[r2SCAN with HSE06 band edges] TlAlGeS3 in P21/m, Ce atom occupying a Ge lattice site (remark: further charges may be stable): (+/0) donor level above the valence band = 0.38 eV, (+/0) donor level below the conduction band = 0.73 eV
[DD-r2SCANH] ThLi2Rb2O4 in C2/m, no. 12: computed minimum direct band gap = 5.889 eV
[r2SCAN with HSE06 band edges] amorphous Al2O3 covered by crystalline Ta3WC4, with 4.5 interfacial O atoms per nm² (remark: a learned potential made the glass; doubtful): φ_Bp = 2.626 eV
[r2SCAN] ZnCuHf4 in P4/mmm, no. 123: formation enthalpy = -0.18 eV atom⁻¹
[r2SCAN] BaIn2F8 in C2/m, (100) surface: surface formation energy = 0.43 J/m2
[r2SCAN] AuPdSrBa in Amm2, no. 38: C44 = 17.4 GPa, C55 = 22.8 GPa, C66 = 23.3 GPa
[r2SCAN+U] V12O29 in C2/m, no. 12 (remark: the magnetic order is undecided): maximum on-site magnetic moment = 0.40 μ_B, magnetization = 0.05 T, magnitude of the spin polarisation of the Fermi-level density of states = 99 %, energy advantage of parallel spin alignment over the best alternative arrangement = 0.0 meV per magnetic atom
[PBEsol] La3Te4 in I-43d, no. 220: bulk modulus K = 59 GPa; vs observed: bulk modulus = 50 GPa (experimental value quoted in Table 1)
[DD-RSH-CAM] CdGaPS in R3m, Li on Cd's site (remark: further charges may be stable): (0/−) acceptor level above the valence band = 0.40 eV, (0/−) acceptor level below the conduction band = 1.97 eV
[r2SCAN with HSE06 band edges] B-Ta2O5 in C2/c, interstitial Ag, in the growth that favours it most (remark: further charges may be stable): charge-state +3 formation energy (E_F at the VB maximum) = -3.21 eV, charge-state +2 formation energy (E_F at the VB maximum) = -2.06 eV, charge-state 0 formation energy (E_F at the VB maximum) = 4.00 eV
[r2SCAN and HSE06] ZrAg2F7 in C2/c, no. 15: frequency ω of the strongest infrared-active mode = 350 cm⁻¹, intensity of the strongest IR band = 653 km/mol, sum of infrared (IR) band intensities = 3715 km/mol, max. polar LO freq. = 544 cm⁻¹
[r2SCAN+rVV10] InGa2Se4 in Cc: lattice thermal conductivity along the a axis at 300 K from the Boltzmann transport equation with r2SCAN = 0.56 W m-1 K-1, lattice thermal conductivity along the b axis at 300 K (BTE, r2SCAN) = 0.45 W m-1 K-1, κ_L along c at 300 K (r2SCAN-BTE) = 0.30 W m-1 K-1, cutoff MFP giving half of the total lattice thermal conductivity at 300 K by the BTE with the r2SCAN meta-GGA = 8.0 nm, isotopically pure average lattice thermal conductivity at 300 K (r2SCAN, BTE) = 0.44 W m-1 K-1, fractional four-phonon contribution to the inverse lifetime of heat-carrying phonons at 300 K from Boltzmann transport theory at the r2SCAN level = 31.0 %
[r2SCAN] Co4PrB in P6/mmm, no. 191: formation enthalpy = -0.10 eV atom⁻¹
[PBEsol] BaGeAs2O8 in C2/m, no. 12, neutral Ge antisite on the As site (GeAs), 36-atom supercell: total spin magnetic moment of the cell = 1 μ_B, maximum atom-resolved spin moment = 0.293 μ_B
[LDA] Bi3S4 in R-3m, +1.6% biaxial strain in the (0001) plane: electronic density of states near the Fermi level (within about 0.2 eV) = 0.349 states/eV per atom, E_strained − E_unstrained = 3.153 meV per atom, average in-plane stress (tensile positive) = 1.482 GPa
[r2SCAN+rVV10 and HSE06] MnK6S4 in P63mc, no. 186 (remark: signs depend on the cell's orientation): e15 = 0.05 C/m², e31 = 0.13 C/m², e33 = -0.37 C/m²